First-principles data

Compound; Space group; System; Functional; Result; observed
zinc-blende ZnSe; F-43m; +2% biaxial strain in the (001) plane, other dimensions held; PBE0@PBE; calculated smallest direct gap 2.882 eV; unstrained ZnSe (F-43m): band gap 2.67 eV (300 K, direct)
rhombohedral Ca2AlTaO6; R-3; -; r2SCAN; "density 5.74 g/cm³; energy above competing phases 10 meV/atom; cohesive energy 6.63 eV/atom"; -
galena (lead sulfide); -; -; PBEsol; "shear modulus (Hill average) 33.20 GPa; Young's modulus (Hill average) 84.16 GPa; elastic constant C11 149.8 GPa; elastic constant C12 15.62 GPa; elastic constant C44 19.86 GPa; Poisson's ratio (Hill average) 0.268"; shear modulus 31.9 GPa (galena, single crystal, 298 K), Young's modulus 71.5 GPa (galena), C11 127 GPa (rock salt, 300 K), C12 29.8 GPa (galena, single crystal, 298 K), C44 25 GPa (galena, single crystal, 298 K), Poisson's ratio 0.28 (rock salt, ultrasonic sound velocity)
tetragonal Li2SrHfF8; I-4; -; r2SCAN; "electronic permittivity 2.22; lowest optical vibration 83 cm⁻¹; highest vibration at Γ, with the longitudinal shift 577 cm⁻¹; largest principal refractive index 1.51; largest principal Born charge of Hf 4.58 e"; -
omega-titanium; -; +2.25% shear strain between [11-20] and [0001]; PBEsol; "electron-phonon coupling constant λ 0.478; electrons' mean free path at 300 K 3.133 nm"; unstrained Ti (P63/mmc): electron–phonon coupling constant 0.38 (by McMillan's formula, from Tc and Debye temperature, mu* = 0.13)
K4BeP2; R-3m; -; r2SCAN+rVV10; volume 31.6 Å³/atom; volume 32.36 Å³/atom (diffraction)
A15 Ti3Hg; Pm-3n; -; r2SCAN; "density 8.28 g/cm³; states at Fermi level 0.82 per eV per atom"; -
LiRuN; P63mc; +0.8% biaxial strain in the (0001) plane; PBEsol; lowest optical phonon at the zone centre (negative if imaginary) 52.28 cm⁻¹; -
rock-salt SnAs; Fm-3m; +2% uniaxial strain along [001]; r2SCAN; calculated band gap 0.00 eV; -
tetragonal CuTlSe2(110); I-42d; 6.2 Å film; PET-OMat-S (machine-learned potential); surface energy 0.29 J/m2; -
cubic Ra2DyBiO6; Fm-3m; -; r2SCAN; formation energy -2.63 eV/atom; -
monoclinic WMo2S3Se3; Cm; 2D sheet, 2 layers; SevenNet-l3i5+D3(BJ) (machine-learned potential); cleavage energy 0.58 J/m2; -